- Sc4(SO4)5(S2O3) (P1): G0W0 with the Bethe-Salpeter equation (from r²SCAN) calculated optical band gap (G0W0-BSE) 4.73 eV, lowest direct exciton energy (G0W0+BSE) 4.75 eV, calculated exciton binding energy E_b accounted for in the optical band gap 2.00 eV
- MgRbP (P4/nmm): G0W0 with the Bethe-Salpeter equation (from r²SCAN) calculated optical band gap (G0W0-BSE) 2.64 eV, lowest direct exciton energy (G0W0+BSE) 2.72 eV, calculated exciton binding energy E_b accounted for in the optical band gap 0.18 eV
- Ga2(BO3)F3 (P31c): G0W0 with the Bethe-Salpeter equation (from r²SCAN) (remark: estimated for the indirect exciton, with the direct one at 7.29 eV) calculated optical band gap (G0W0-BSE) 7.16 eV
- BPO4 (C2221): G0W0 with the Bethe-Salpeter equation (from r²SCAN) calculated optical band gap (G0W0-BSE) 9.69 eV, lowest direct exciton energy (G0W0+BSE) 9.69 eV, calculated exciton binding energy E_b accounted for in the optical band gap 1.05 eV
- Hg4B4O8·H2O (C2): G0W0 with the Bethe-Salpeter equation (from r²SCAN) calculated optical band gap (G0W0-BSE) 4.42 eV, lowest direct exciton energy (G0W0+BSE) 4.46 eV, calculated exciton binding energy E_b accounted for in the optical band gap 0.87 eV
- cubic CsSnBr3 (Pm-3m): G0W0 with the Wannier-Mott model (from r²SCAN) (remark: with the Wannier-Mott model standing in for that equation) calculated optical band gap (G0W0-BSE) 1.18 eV
- ZrSnCl6 (P31c): G0W0 with the Bethe-Salpeter equation (from r²SCAN) calculated optical band gap (G0W0-BSE) 3.85 eV, lowest direct exciton energy (G0W0+BSE) 3.87 eV, calculated exciton binding energy E_b accounted for in the optical band gap 1.11 eV
- Cs2NaBr3 (Pmmm): G0W0 with the Bethe-Salpeter equation (from r²SCAN) calculated optical band gap (G0W0-BSE) 5.71 eV, lowest direct exciton energy (G0W0+BSE) 5.72 eV, calculated exciton binding energy E_b accounted for in the optical band gap 0.76 eV
- SnZrBa2O6 (Fm-3m): G0W0 with the Bethe-Salpeter equation (from r²SCAN) calculated optical band gap (G0W0-BSE) 5.73 eV, lowest direct exciton energy (G0W0+BSE) 5.79 eV, calculated exciton binding energy E_b accounted for in the optical band gap 0.64 eV [expt.: BaZr0.5Sn0.5O3 (alloy, Pm-3m): band gap 4.2 eV (UV-vis diffuse reflectance at room temperature)]
- RbSeO2F (P21/m): G0W0 with the Bethe-Salpeter equation (from r²SCAN) calculated optical band gap (G0W0-BSE) 4.54 eV, lowest direct exciton energy (G0W0+BSE) 4.55 eV, calculated exciton binding energy E_b accounted for in the optical band gap 2.47 eV
- ZnBeSe4C4N4 (P21): G0W0 with the Bethe-Salpeter equation (from r²SCAN) calculated optical band gap (G0W0-BSE) 4.36 eV, lowest direct exciton energy (G0W0+BSE) 4.43 eV, calculated exciton binding energy E_b accounted for in the optical band gap 1.68 eV
- LiBO2 (P41212): G0W0 with the Bethe-Salpeter equation (from r²SCAN) (remark: estimated for the indirect exciton, with the direct one at 10.39 eV) calculated optical band gap (G0W0-BSE) 10.21 eV [expt.: LiBO2 (P21/c): optical gap 7.56 eV (vacuum-UV transmission cutoff)]